1. tetragonal lead titanate (P4mm), applied [001]–[100] shear of +0.75%: HSE calculated direct gap Eg,dir 4.008 eV
2. MgZrO3 (R-3), on the lattice of MgTiO3: r²SCANh calculated direct gap Eg,dir 6.030 eV
3. Na2Mg2SbBi (P4mm): HSE calculated direct gap Eg,dir 1.230 eV, hole conductivity effective mass (directional harmonic mean) 0.353 m_0
4. CdHg2Zn2Se5 (Imm2): HSE calculated direct gap Eg,dir 0.871 eV
5. Al2SnTe (I-42d): GGA-PBEsol calculated direct gap Eg,dir 1.108 eV
6. ThOHF (R-3m): RS-DDH calculated direct gap Eg,dir 6.510 eV
7. MgHN (Ama2): DD-PBE0 calculated direct gap Eg,dir 4.708 eV
8. copper(I) dicyanamide (Pnma), ε_biax = -2% in the (001) plane: HSE (remark: doubtful: it relaxed to a cell whose proportions differ from the given one's by over 8%) calculated direct gap Eg,dir 4.673 eV, energy relative to the unstrained structure 1.951 meV/atom, direction-averaged in-plane stress σip (positive for tension) -0.437 GPa
9. lutetium arsenate (P2/c), at the lattice parameters of LuVO4: RS-DDH calculated direct gap Eg,dir 5.333 eV
10. Sc2MgO4 (R3m): HSE calculated direct gap Eg,dir 5.049 eV
11. CaGe4O9 (C2), +1% biaxial strain in the (010) plane: HSE calculated direct gap Eg,dir 5.057 eV
12. Sc2In3YN6 (C2/m): vdW-DF-cx calculated direct gap Eg,dir 2.176 eV
13. GaAlSSe2 (Cc), (010) slab, 23.0 Å thin film: HSE12s+SOC calculated direct gap Eg,dir 3.029 eV
14. HfSn2S5Se (Cm): r²SCAN+rVV10 calculated direct gap Eg,dir 1.350 eV
15. NaRhSe2 (R-3m): DD-r²SCANH calculated direct gap Eg,dir 1.464 eV
16. HfSi4C5 (R3m): GFN1-xTB (tight binding) calculated direct gap Eg,dir 1.357 eV
17. CdIn2HfO6 (R3), at the lattice parameters of CdIn2GeO6: HSE calculated direct gap Eg,dir 4.151 eV
18. RbLi2CuSe2 (I4mm): HSE calculated direct gap Eg,dir 3.789 eV, median optical excitation energy 6.638 eV
19. yttrium orthoaluminate (R-3c): B3PW91 calculated direct gap Eg,dir 7.170 eV
20. tellurium trioxide (C2/m), 2D sheet, 2-layer slab: N12-SX calculated direct gap Eg,dir 4.720 eV, hole conductivity effective mass (directional harmonic mean) 4.708 m_0
21. BiInSb2S6 (R3m): HSE06+D3(BJ) calculated direct gap Eg,dir 1.154 eV
22. InAl3N4 (Pm), +2% biaxial strain in the (010) plane: DD-RSH-CAM calculated direct gap Eg,dir 3.473 eV
23. SrCa2O3 (P-3m1): v2-sregTM calculated direct gap Eg,dir 3.712 eV
24. orthorhombic tridymite (silica) (C2221), under uniaxial strain of +2% in the [100] direction: HSEsol calculated direct gap Eg,dir 7.329 eV; vs experiment: unstrained SiO2 (P42/mnm): optical gap = 8.75 eV (single crystal, 290 K, optical absorption threshold)
25. xenon (Im-3m), under 0.5 GPa: QSGW calculated direct gap Eg,dir 10.08 eV, median optical excitation energy 13.80 eV; vs experiment: Xe (Fm-3m) at ambient pressure: band gap = 9.3 eV (exciton series limit in absorption and reflection)
26. Al4NP2As (P-4m2): evGW@r²SCAN calculated direct gap Eg,dir 2.062 eV
27. alpha-Mg2V2O7 (P21/c): DFT-LDA calculated direct gap Eg,dir 3.089 eV
28. CsNaSn2Cl6 (R3): HSE calculated direct gap Eg,dir 4.002 eV
29. GeSiO4 (Cmmm): r²SCAN+rVV10 calculated direct gap Eg,dir 3.906 eV
30. KAg2SbSe4 (I-42m), ε_biax = +0.5% in the (100) plane: HSE calculated direct gap Eg,dir 1.846 eV, energy relative to the unstrained structure 0.090 meV/atom, direction-averaged in-plane stress σip (positive for tension) 0.113 GPa
31. InAl3S4 (P63mc), ε_biax = +3% in the (0001) plane: DFT-LDA calculated direct gap Eg,dir 1.426 eV
32. alpha-germanium monosulfide: PBE0@PBE (remark: doubtful: the k-mesh, or the interpolation on it, may be too coarse) calculated direct gap Eg,dir 2.411 eV; vs experiment: smallest direct gap = 1.7 eV (single crystal, 20 K, photoreflectance)